{"compound": "NiAu(CN)3", "space_group": "C2/m", "method": "r²SCAN", "V/N [Å^3/atom]": 15.2}
{"compound": "LaFe2H7", "space_group": "Pmma", "method": "r²SCAN", "V/N [Å^3/atom]": 8.0}
{"compound": "CdSi4P4Cl2", "space_group": "P6_3mc", "method": "r²SCAN+rVV10", "V/N [Å^3/atom]": 21.6}
{"compound": "CsAuF2 (cesium gold fluoride)", "space_group": "I4/mcm", "method": "HSE", "V/N [Å^3/atom]": 25.0}
{"compound": "RbRh2O4", "space_group": "P2/m", "method": "r²SCAN", "V/N [Å^3/atom]": 15.3}
{"compound": "CsRbTe (cesium rubidium telluride)", "space_group": "F-43m", "method": "r²SCAN", "V/N [Å^3/atom]": 56.3}
{"compound": "LiCu2Si (lithium copper silicide)", "space_group": "Fm-3m", "expt.": "volume 12.04 Å³/atom (diffraction)", "method": "GGA-PBE", "V/N [Å^3/atom]": 11.9}
{"compound": "hcp Os", "expt.": "volume 13.99 Å³/atom (diffraction)", "method": "GGA-PBE", "V/N [Å^3/atom]": 14.3}
{"compound": "Tc-Ni-Ga compound TcNi6Ga", "space_group": "P4/mmm", "method": "r²SCAN", "V/N [Å^3/atom]": 11.2}
{"compound": "YbBeF4 (ytterbium beryllium fluoride)", "space_group": "I4_1/a", "method": "r²SCAN", "V/N [Å^3/atom]": 11.2}
{"compound": "B1 CaSe", "system": "uniaxial [001] strain of +1%", "method": "MACE-MPA-0+D3(BJ) (machine-learned potential)", "V/N [Å^3/atom]": 25.7}
{"compound": "TaTeS", "space_group": "P3m1", "method": "r²SCAN+rVV10", "V/N [Å^3/atom]": 23.1}